Calculations on triclinic C16H11Cl4CsO6 in P-1 with r2SCAN+rVV10 yield an effective mass of electrons at an angle of 6° to the crystallographic a axis of 2.0 m_0 and an effective electron mass along a direction 10° from [010] of 5.7 m_0.

With r2SCAN meta-GGA, we obtain for monoclinic Ca2 Cs2 Np1 O6 in C2/m an effective mass of electrons at an angle of 7° to the crystallographic a axis of 12 m_0, an electron effective mass along b of 15 m_0 and an electron mass 7° off the ab-plane normal of 26 m_0.

With r2SCAN meta-GGA, we obtain for orthorhombic Cu1 Hf1 S3 Tl1 in Cmcm an a-axis electron effective mass of 0.29 m_0, an electron effective mass along c of 2.4 m_0 and an electron effective mass along b of 3.9 m_0.

Calculations on KMgAsI6 in P312 with r2SCAN+rVV10 yield an electron effective mass in the ab plane of 1.5 m_0 and an electron effective mass along c of 0.84 m_0.

Calculations on monoclinic Fe1 P4 Ru1 in P2/m with r2SCAN meta-GGA yield a m_n* at 6° to the bc-plane normal of 0.69 m_0, an electron effective mass along b of 1.6 m_0 and a m_e* at 6° from c of 2.4 m_0.

With r2SCAN+rVV10, we obtain for SrPa2Se6 in P-31m an electron effective mass in the ab plane of 9.0 m_0 and an electron effective mass along c of 18 m_0.

Experiment gives Si (Fd-3m) an electron mass of 0.26 mₑ (a conductivity mass). With r2SCAN meta-GGA, we obtain for Si in P21/m an electron effective mass along b of 0.13 m_0, a conduction-band effective mass at 4° from [10−1] of 1.1 m_0 and a m_n* at 27° to the bc-plane normal of 8.3 m_0.

With r2SCAN meta-GGA, we obtain for Ba2InNbO6 in P4/mmm an electron effective mass in the ab plane of 0.33 m_0.

Calculations on BiMg2VO6 in Pnma with r2SCAN meta-GGA yield an electron effective mass along b of 1.2 m_0, an electron effective mass along c of 4.1 m_0 and an a-axis electron effective mass of 12 m_0.

With r2SCAN+U, we obtain for monoclinic F6 Lu1 Ni1 in C2/m a m_n* at 8° to the bc-plane normal of 1.3 m_0, an electron effective mass along b of 2.2 m_0 and a m_e* at 8° from c of 2.8 m_0.

With r2SCAN+rVV10, we obtain for hexagonal Cd1 Rb1 Sb1 in P6_3/mmc an electron effective mass in the ab plane of 0.036 m_0 and an electron effective mass along c of 0.60 m_0.

With r2SCAN meta-GGA, we obtain for YAg2SbS4 in P2/m an electron effective mass along b of 0.17 m_0, a m_e* at 7° from c of 0.33 m_0 and a m_n* at 7° to the bc-plane normal of 0.52 m_0.

Calculations on Cs2SrPu2O7 in I4/mmm with r2SCAN meta-GGA yield an electron effective mass in the ab plane of 5.7 m_0.

With r2SCAN meta-GGA, we obtain for LiLaTh2N4 in Cmcm an a-axis electron effective mass of 0.62 m_0, an electron effective mass along b of 0.79 m_0 and an electron effective mass along c of 1.2 m_0.

With r2SCAN+rVV10, we obtain for FrLi2I3 in P-4m2 an electron effective mass in the ab plane of 0.31 m_0 and an electron effective mass along c of 0.38 m_0.

Calculations on monoclinic As2 Co1 Rh1 Ti2 in Pm with r2SCAN meta-GGA yield an a-axis electron effective mass of 2.0 m_0 and an electron effective mass along b of 2.6 m_0.